First-principles data

formula; symmetry; case; observed; functional; result
triclinic C₁₀H₂₈Co₂N₂O₁₈; P-1, #2; -; -; r2SCAN+U+rVV10; "number of electrons in occupied 2p states per C atom 2.4; centre of gravity of the occupied C 2p states with respect to the top of the valence band -6.12 eV; number of electrons in occupied 2p states per O atom 4.9; centre of gravity of the occupied O 2p states with respect to the top of the valence band -3.93 eV"
ZrTiN2; P4/mmm; -; -; DFT-r2SCAN; "phonon contribution to the Helmholtz free energy (T = 50 K) 64 meV/atom; phonon contribution to the Helmholtz free energy (T = 100 K) 63 meV/atom; phonon contribution to the Helmholtz free energy (T = 200 K) 55 meV/atom; phonon contribution to the Helmholtz free energy (T = 298 K) 40 meV/atom; phonon contribution to the Helmholtz free energy (T = 600 K) -44 meV/atom; phonon contribution to the Helmholtz free energy (T = 1000 K) -211 meV/atom"
tetragonal Cs2 F4 V1; I4/mmm, #139; -; -; r2SCAN+U; "E above hull 0.0 meV/atom; crystallographic density Dx 4.85 g/cm3"
cubic Hg3 Mn1 Se4; P-43m, #215; spins antiparallel between neighbouring (111) planes; -; DFT-HSE06; maximum atom-resolved spin moment 4.435 μ_B
orthorhombic C1 Ta3; Pmmn, #59; -; -; DFT-r2SCAN; "partial DOS of Ta 5d states at EF per eV and Ta atom 0.42; partial DOS of C 2p states at EF per eV and C atom 0.068"
tetragonal Br5 Cs2 I1 Tc1; I4mm, #107; -; -; r2SCAN+rVV10; formation enthalpy -1.3 eV atom⁻¹
ZnIn2TeS3; P1; holes; -; HSE06 with spin–orbit coupling; peak thermoelectric power factor per relaxation time at room temperature for a thermopower magnitude of 100 μV/K or more 7.3 ×10¹⁰ W/(m K² s)
2H-WTe₂; -; at a pressure of 4 GPa; -; LAK; "optical absorption threshold at 10 per micron 1.554 eV; reflectance at 589 nm 41.96 %; n(589 nm) 4.377; k (589 nm) 1.120; n(193 nm) 1.563; k (193 nm) 2.403"
Cu₂CdGeTe₄(001)/Si(100) interface; -; -; -; r2SCAN+rVV10; "shortest interatomic distance across the interface 2.26 Å; interfacial dipole energy 0.04 eV"
BaZn3Al2; Cmcm; (110) surface; -; r2SCAN+rVV10; work function φ 3.2 eV
monoclinic Pb4 S5 Sn1; C2/m, #12; -; Pb0.8Sn0.2S (alloy, Pnma): band gap 1.22 eV (295 K, diffuse reflectance); r2SCAN0; "computed widest gap in the density of states around EF 1.351 eV; computed HOMO-LUMO gap 1.351 eV"
orthorhombic Al3 I1 Te3; Pnma, #62; -; -; r2SCAN+rVV10 and r2SCAN; "frequency of the strongest IR mode 263 1/cm; integrated intensity of the strongest infrared absorption band 426 km/mol; sum of IR intensities 1311 km/mol; frequency of the highest polar LO mode 413 1/cm"